DFT results

Calculations on TiPtSr2O6 (I4/m) with HSE06 hybrid DFT yield a calculated bandgap of 2.58 eV.
With HSE06 hybrid DFT, we obtain for MoVGa2O6 (001) (C2/c) (3 O termination above Ga, from the bulk band edges) a conduction band minimum below the vacuum level of 2.96 eV.
Calculations on Sn7Co2La3 (Cmmm) with r2SCAN meta-GGA yield an unscreened free-electron (Drude) plasma energy of 3.07 eV, a lowest unscreened intraband plasma energy over electric-field directions of 1.96 eV, a lowest bulk plasmon energy of 14.06 eV, a solar absorptivity of the opaque material of 44 %, a VLT (10 nm film) of 21 % and a hyperbolic window width of 0.00 eV.
Calculations on SnAgMg14 (P4/mmm) with r2SCAN meta-GGA yield a CIELAB lightness of 95, a colour parameter a* of 0.00, a CIELAB b* of 0.00 and a chroma C* of 0.00.
With r²SCAN with HSE06 band edges, we obtain for a substitutional Li impurity at the Zn site in Be3ZnSe4 (P-43m) (in the growth that favours it most) (remark: further charges may be stable) an energy of formation for net charge 0 with the electron chemical potential at the VBM of 1.28 eV and an energy of formation for net charge -1 with the electron chemical potential at the VBM of 1.49 eV.
Calculations on Al2ErGe2 (P-3m1) with r2SCAN meta-GGA yield a maximum ρλ over the transport axes of 94.2 ×10⁻¹⁶ Ω m².
Calculations on Mn5GeB2 (I4/mcm) with PBEsol+DMFT at 600 K with a fixed double counting yield a magnetic-ion share of the DMFT DOS at the gap edge where that share is smaller (0 if gapless or if a wide band sets the gap) of 0.00 % and a DMFT average long-lived local moment per Mn atom of 1.65 μB.
Calculations on a Mg vacancy defect in MgBaO2 (Cmcm) with r²SCAN with HSE06 band edges yield a number of unpaired electrons per defect of charge +2 of 2, a number of unpaired electrons per defect of charge +1 of 1, a number of unpaired electrons per defect of charge 0 of 0.00, a number of unpaired electrons per defect of charge -1 of 1 and a number of unpaired electrons per defect of charge -2 of 0.00.
With r2SCAN meta-GGA, we obtain for Mg2YSr (P4/mmm) a PDOS(EF) of strontium 4d orbitals per eV per atom of Sr of 0.96 and a PDOS(EF) of yttrium 4d orbitals per eV per atom of Y of 1.20.
Calculations on FeSiB (C2/m) with r2SCAN meta-GGA yield a largest atomic magnetic moment of 1.08 μB, a magnetisation μ0M of 0.00 T, an absolute spin polarisation at the Fermi level of 0.00 % and a min(E_non-FM) − EFM of -44 meV per magnetic atom.
With r2SCAN meta-GGA, we obtain for Hf3Ti7Ga3Sb3 (P-62m) a calculated bandgap of 0.00 eV.
With HSEsol, we obtain for Sn2Si3C4Ge (R3m) (at 3 GPa) a V/N of 13.9 Å³ per atom.
With r²SCAN+rVV10, we obtain for HgAs2 (P-3m1) a splitting of the top two valence bands of 0.89 eV.
Calculations on Ag2BaSiTeSe3 (P1) with r²SCAN+rVV10 yield a centroid of the occupied Te 5s PDOS (E_VBM = 0) of -11.77 eV, a Te 5p orbital occupancy per atom of 4.7, a centroid of the occupied Te 5p PDOS (E_VBM = 0) of -3.24 eV, a Se 4p orbital occupancy per atom of 4.8 and a centroid of the occupied Se 4p PDOS (E_VBM = 0) of -3.66 eV.
With r²SCAN+SOC, we obtain for Sr3BiAs (Pmmn) (remark: The undoped crystal's own electrons and holes change the coefficient by 10 μV/K or more up to 10¹⁹ per cm³ at 900 K, and the second set's often at heavier doping and lower temperature too. Those values hang on the gap, and on giving electrons and holes the same relaxation time. r2SCAN usually makes a gap too narrow. HSE06 gives these bands a gap of 0.89 eV) an intrinsic thermopower at 600 K with a scattering rate proportional to the density of states of -237 μV/K and an intrinsic thermopower at 900 K with a scattering rate proportional to the density of states of -118 μV/K.
Calculations on Y2SiMoO8 (I-4) with DFT (PBEsol) yield a minimum optical phonon frequency ω_min at the Γ point (imaginary modes negative) of 85.67 cm^-1, a mean high-frequency relative permittivity of 4.759, a direction-averaged n(0) of 2.182 and a birefringence (ne − no) of -0.096.
With r2SCAN meta-GGA, we obtain for FeY6Si2S14 (10-10) (P3) (half a layer of Fe termination above S, S, Y and S, from the bulk band edges) a conduction band minimum below the vacuum level of 3.74 eV.
With r2SCAN meta-GGA, we obtain for SrGeN2 (I-42d) an averaged LO-phonon energy ELO of 58 meV.
Calculations on Sn2Ni4Mg3 (P-3m1) with r2SCAN meta-GGA yield an optical absorption per unit volume of a small spherical particle in water between 400 and 700 nm of 16 μm²/μm³ and an optical absorption per unit volume of a small spherical particle in water between 700 and 1350 nm of 9.1 μm²/μm³.
Calculations on AcRhTeO6 (P312) with r2SCAN meta-GGA yield a Vzz(Rh) of -0.22 ×10²¹ V/m², an EFG asymmetry (Rh) of 0.00, a Vzz(Ac) of -33.8 ×10²¹ V/m², an EFG asymmetry (Ac) of 0.00, a Vzz(Te) of 5.10 ×10²¹ V/m² and an EFG asymmetry (Te) of 0.00.
With r²SCAN+rVV10, we obtain for ReB2(10−10) with a Tl(0001) overlayer an interfacial cleavage energy of 2.16 J m-2, a work of adhesion (lesser of the work of separation and twice the metal surface energy) of 0.94 J m-2, a Young contact angle θY of 0 ° and an interfacial distance of 2.40 Å.
With r2SCAN meta-GGA, we obtain for brannerite-type V2ZnO6 a calculated bandgap of 2.62 eV. As measured, it has a band gap of 2.09 eV (powder, diffuse reflectance).
Calculations on RuWTa4 (P4/mmm) with r2SCAN meta-GGA yield an elastic stiffness constant C11 of 378 GPa, an elastic stiffness constant C12 of 198 GPa, an elastic stiffness constant C13 of 173 GPa, an elastic stiffness constant C33 of 364 GPa, an elastic stiffness constant C44 of 92.0 GPa and an elastic stiffness constant C66 of 86.1 GPa.
With r2SCAN meta-GGA, we obtain for Al2AuZr2 (P4/mbm) a ⟨ε2^inter⟩ (800–2500 nm) of 26.
Calculations on the crystalline NbSc/Al2O3 interface, interfacial oxygen 4.5 nm⁻² with r²SCAN with HSE06 band edges (remark: a learned potential made the glass; doubtful) yield a Schottky barrier Φp of 5.135 eV.
With r2SCAN meta-GGA, we obtain for Hf3CeO8 (P1) a calculated energy gap of the non-polar reference of 2.10 eV.
With r2SCAN meta-GGA, we obtain for Na2PdSe2 (Cmc21) (at 300 K) a Λ_median of heat-carrying phonons of 9.4 nm, a median heat-carrier speed of 2.0 km s⁻¹ and a median lifetime of heat-carrying phonons of 3.9 ps.
With r²SCAN with HSE06 band edges, we obtain for F on Te's site in Zn2TeS (Cm) (site 2a at 0.43 0 0.79) a transition level (-1/+1) above Ev of 1.39 eV and a transition level (-1/+1) below Ec of 0.72 eV.
Calculations on Al2Rh2La (I4/mmm) with r2SCAN meta-GGA yield an interband part of Im ε(ω) at a photon energy of 3 eV of 12 and an interband part of Im ε(ω) at a photon energy of 5 eV of 5.7.
With r2SCAN meta-GGA, we obtain for TiRuPt (Amm2) an unscreened free-electron (Drude) plasma energy of 4.44 eV, a lowest unscreened intraband plasma energy over electric-field directions of 3.21 eV, a lowest bulk plasmon energy of 12.26 eV, a solar absorptivity of the opaque material of 37 %, a VLT (10 nm film) of 10 % and a hyperbolic window width of 0.00 eV.
With r²SCAN+rVV10, we obtain for Zr2Fe3Os (P63/mmc) a ρ_calc of 9.82 g cm⁻³, a signed distance to the hull of all other phases (positive above) of 34 meV per atom, a crystal binding energy relative to isolated atoms of 6.16 eV/atom and a DOS(EF) of 0.53 per eV per atom.
Calculations on Co4Tb2Ba2O11 (P2) with r²SCAN+U yield an elastic stiffness constant C11 of 241 GPa, an elastic stiffness constant C12 of 88.8 GPa, an elastic stiffness constant C13 of 88.4 GPa, an elastic stiffness constant C22 of 279 GPa, an elastic stiffness constant C23 of 138 GPa and an elastic stiffness constant C33 of 237 GPa.